compound; symmetry; method; remark; result; observed
FeZnAs2O7; P2_1/c; HSE; -; size of the largest magnetic moment inside any iron atomic sphere 3.38 μ_B; -
Ni3Sn2VP6O24; R3; HSE; -; "size of the largest magnetic moment inside any nickel atomic sphere 1.73 μ_B; size of the largest magnetic moment inside any vanadium atomic sphere 0.79 μ_B"; -
MnNdO3; Pnma; HSE; 4f moments left out; size of the largest magnetic moment inside any manganese atomic sphere 3.34 μ_B; ordered moment 3.22 μB (for Mn, 1.5 K, neutron powder diffraction)
NaNi4(PO4)3; Pnnm; HSE; -; size of the largest magnetic moment inside any nickel atomic sphere 1.72 μ_B; -
VTl2Br6; C2/m; HSE; -; size of the largest magnetic moment inside any vanadium atomic sphere 1.04 μ_B; -
SrMn2P4O14; P-1; HSE; -; size of the largest magnetic moment inside any manganese atomic sphere 3.31 μ_B; -
MoNbO4; Cmmm; HSE; -; size of the largest magnetic moment inside any molybdenum atomic sphere 1.65 μ_B; -
NiAl2TeO6; C2/c; HSE; -; size of the largest magnetic moment inside any nickel atomic sphere 1.72 μ_B; -